First-principles data

r2SCAN+rVV10 gives the rhombohedral Al₂O₃(011̄2)/cubic RbBr(110) interface a work of separation W_sep of 0.46 J/m^2, a shortest distance across the interface of 2.61 Å and an interfacial dipole of 1.10 eV.
DFT-r2SCAN predicts that Sr2Ca6IrPt [Fm-3m] has an average Bader volume of Sr of 41.3 Å^3, an average Bader volume of Ca of 21.9 Å^3, an average Bader volume of Ir of 81.4 Å^3 and an average Bader volume of Pt of 72.0 Å^3.
r2SCAN+U predicts that Y2CoMnO6 [P21/c] (at 300 K) has a phononic part of the thermal conductivity of 6.7 W/m-K, a lattice thermal conductivity without isotope scattering of 6.7 W/m-K, a lattice thermal conductivity at a grain size of 100 nm of 4.4 W/m-K, a phononic thermal diffusivity of 2.3 mm²/s, a constant-volume heat capacity of 2.94 MJ/(m³ K) and an anharmonic phonon linewidth as a percentage of phonon frequency (weighted by heat capacity) of 1.7.
Experiment gives C8H5NO (P21/c) an optical gap of 1.7 eV (film, UV-vis absorption edge). DFT-HSE06 gives C8H5NO [P21/c] a calculated electronic band gap of 3.90 eV.
DFT-r2SCAN predicts that Ca₃SiP₄ [Pnma] has an E_above_hull of 99 meV/atom, an energy of cohesion of 4.05 eV atom⁻¹ and a mass density of 2.59 g/cm^3.
DFT-r2SCAN predicts that SrYGe₃ [Cmcm] has an interband part of Im ε(ω) at a photon energy of 3 eV of 16 and an interband part of Im ε(ω) at a photon energy of 5 eV of 7.8.
WC predicts that Zr₃GeO₈ [I4̄2m] has a calculated largest energy gap near the Fermi level of 4.031 eV and a calculated HOMO-LUMO gap of 4.031 eV.
r2SCAN+rVV10 predicts that RbK₂ZnCl₅ [I4/mcm] has an average Rb Bader charge of 0.88 e, an average K Bader charge of 0.86 e, an average Zn Bader charge of 1.16 e and an average Cl Bader charge of -0.75 e.
DFT-r2SCAN gives Co₆Pd₂C [P4/mmm] a mass density of 9.09 g/cm^3, an energy above the lowest-energy combination of other phases of 209 meV/atom, an energy of cohesion of 4.71 eV atom⁻¹ and a D(EF) of 0.53 per eV per atom.
r2SCAN+rVV10 predicts that the hexagonal Pr(0001)/orthorhombic Sc₂S₃(001) interface has a shortest distance across the interface of 2.73 Å and an interfacial dipole of -0.88 eV.
DFT-r2SCAN predicts that ZrO(SeO₃) [Pnma] has a high-frequency dielectric constant of 3.76, a minimum optical phonon frequency at q = 0 of 37 cm^-1, a max. Gamma-point phonon frequency (incl. LO/TO splitting) of 959 cm^-1, a total width of the hyperbolic bands of 675 cm^-1 and a wavenumber of the lowest infrared-active vibration of 118 cm^-1.
DFT-r2SCAN gives Y₈P₃NS₄ [R3̄m] a ratio of absorption cross-section to particle volume for a small sphere suspended in water at wavelengths of 400 to 700 nm of 13 μm²/μm³ and a ratio of absorption cross-section to particle volume for a small sphere suspended in water at wavelengths of 700 to 1350 nm of 27 μm²/μm³.
DFT-HSE06 predicts that Mn diffusing interstitially in AlAs (aluminium arsenide) (2+ charge state, unpaired electrons: 5) has a 3D migration barrier of 0.93 eV.
DFT-r2SCAN gives CsAu₃Ga₂ [Pnma] a Ga quadrupolar coupling constant CQ (absolute value) of 11.7 MHz and a highest Ga NQR frequency of 6.65 MHz.
DFT-HSE06 predicts that Pd₂B [Pnnm] (+2% [001] uniaxial strain) has a lowest zone-center optical phonon frequency (negative if imaginary) of 86.78 cm^-1.
r2SCAN+rVV10 predicts that the cubic MgAl₂O₄(100)/cubic SiGe(110) interface, fit 2 has a shortest distance across the interface of 1.67 Å.